Experiment gives V2O5 (layered bulk V2O5, Pmmn) an optical gap of 2.35 eV (optical measurement from earlier literature). HSE06 predicts that V2O5 (#11) has a calculated band gap of 3.3 eV. r2SCAN predicts that Al8Pt3Y3 (#12) has a mean Bader charge on yttrium atoms of 1.62 e, a mean Bader charge on platinum atoms of -3.66 e and a mean Bader charge on aluminum atoms of 0.76 e. r²SCAN+rVV10 gives a Tc (0001) (P6_3/mmc)/SnSe (100) (Pnma) junction a d_min (film–substrate) of 2.51 Å and an interfacial dipole of 0.39 eV. r2SCAN gives BaGe2F6 (#15) an average frequency weighted by the Ba partial VDOS of 96 1/cm, an average frequency weighted by the Ge partial VDOS of 183 1/cm and an average frequency weighted by the F partial VDOS of 260 1/cm.